First-principles data

compound & symmetry & case & functional & remark & result & measured \\
\hline
P6_3/mcm Zr5Al3C (10-10) on P4_2/mnm TiO2 (100) & - & - & r2SCAN+rVV10 & - & closest atomic contact across the interface 1.82 Å; interface dipole potential -0.84 eV & - \\
theta-Al2O3 & C2/m & nitrogen on the oxygen site & HSE06 & shallow levels aren't counted & highest stable q 3 e; lowest stable charge state q_min -1 e & - \\
Cu2Nb8O21 & C2/m & (100) surface, ending in Nb over 2 O, from the bulk band edges & r2SCAN & - & surface electron affinity 3.7 eV & - \\
Pb5Al3F19 & I4cm & - & r2SCAN & - & C11 101 GPa; C12 35.6 GPa; C13 19.0 GPa; C33 55.4 GPa; C44 15.2 GPa; C66 27.9 GPa & - \\
Zn4B6O12Se & I-43m & hole transport & r2SCAN+SOC & - & max. power factor/τ (T = 300 K) 16 ×10¹⁰ W/(m K² s); max. power factor/τ (T = 600 K) 21 ×10¹⁰ W/(m K² s); max. power factor/τ (T = 900 K) 22 ×10¹⁰ W/(m K² s) & - \\
Ba2FeSbS5 & Pnma & - & r2SCAN+rVV10 & - & cV(298 K) 0.340 J/g·K & - \\
PbZrF6 & - & (110) slab, thickness ≈ 9 Å & HSE03 & - & calculated energy band gap 6.6 eV & - \\
Hf4RhAl & I422 & - & r2SCAN & - & C11 193 GPa; C12 118 GPa; C13 100 GPa; C33 188 GPa; C44 47.7 GPa; C66 28.1 GPa & - \\
Th3P4 & I-43d & - & HSE06 & - & calculated energy band gap 0.7 eV & band gap 0.44 eV (experimental value quoted from Schoenes et al.) \\
CsCuHgCl4 & P21/m & - & r2SCAN+rVV10 & - & Cs-site field-gradient asymmetry parameter 1; unsigned quadrupole coupling constant (QCC) of Cs 0.190 MHz; Cs NQR frequency ν_NQR (highest line) 0.036 MHz; EFG Vzz (Cu) 8.53 ×10²¹ V/m²; Cu-site field-gradient asymmetry parameter 0.47 & - \\
I4_1/amd Zr9S2 (101) on R-3 ZnSnF6 (01-12) & - & - & r2SCAN+rVV10 & this method failed a lab check: work of separation & separation work 4.07 J/m² & - \\
CrZr2VN4 & P63/mmc & (10-15) surface & r2SCAN & - & surface energy per unit area 1.5 J/m² & - \\
Sr4Zr4O11 & P1 & at 300 kelvin & r2SCAN & - & median phonon mean free path for heat conduction 23 nm; median vg (heat carriers) 3.2 km/s; median lifetime of heat-carrying phonons 5.0 ps & - \\
SrMg6As2 & P4/mmm & at p = 3 GPa & OFR2 & - & volume per atom 21 Å^3/atom & - \\
BiInO2 (101) & P2_1/m & - & r2SCAN+rVV10 & perhaps lowered by a distortion & surface energy per unit area 0.8 J/m² & - \\
Hg2ZnTe3 & Cc & antisite tellurium on the mercury sublattice, on the 4a site, fractional coordinates 0, 0.08, 0 & r2SCAN+rVV10 with HSE06 band edges & - & (+/2+) charge transition level above the VBM 0.04 eV; (+/2+) charge transition level below the CBM 0.62 eV; (0/+) charge transition level above the VBM 0.27 eV; (0/+) charge transition level below the CBM 0.39 eV & - \\